CsTlPu2Cl8 (P2/m, monoclinic) by DFT-HSE06 => calculated band gap 3.61 eV
MnCoN2 (P-4m2, tetragonal), superlattice with a 1 + 1 repeat by HSE03 => calculated band gap 0.00 eV
Sc5Ag4Zn (P4/mmm), (110) surface, 4.8 Å film by HISS => calculated band gap 0.00 eV
ordered RbGa0.5Al0.5S2 (Fddd, orthorhombic) by DFT-HSE06 => calculated band gap 4.14 eV
Li2Ce2O2TeSe (P4mm) by DFT-HSE06 => calculated band gap 2.69 eV
CdHgGeSe4 (I-4, tetragonal) by DD-RSH-CAM => calculated band gap 1.85 eV
antiperovskite Sc3InN, (111) biaxial strain, ε = +2.4% by vdW-DF-cx => calculated band gap 0.00 eV
NaGe2N3 (Cmc2_1, orthorhombic) by DFT-HSE06 => calculated band gap 3.95 eV
OsSbP (Pmn2_1, orthorhombic) by DFT-HSE06 => calculated band gap 0.90 eV
ordered In0.4Ga0.4Al0.2P (R3m, rhombohedral) by DFT-HSE06 => calculated band gap 1.77 eV
Cu2Cr3NbS8 (R-3m, rhombohedral) by HSE12 (remark: doubtful) => calculated band gap 0.30 eV
ordered LaNi2Sb0.5P1.5 (P-4m2, tetragonal) by DFT-HSE06 => calculated band gap 0.00 eV
HfRuGa (P-62m, hexagonal) by DFT-r2SCAN => calculated band gap 0.00 eV
NaPuMoO4(SeO4) (I-4, tetragonal) by DFT-HSE06 => calculated band gap 2.67 eV
ordered MgSn0.5Ge0.5As2 (I-4, tetragonal) by mBJ => calculated band gap 1.44 eV
U3O8 (Cmmm) by DFT-HSE06 => calculated band gap 2.65 eV; vs lab value: U3O8 (Amm2): band gap 1.89 eV (film, UV-vis spectroscopy)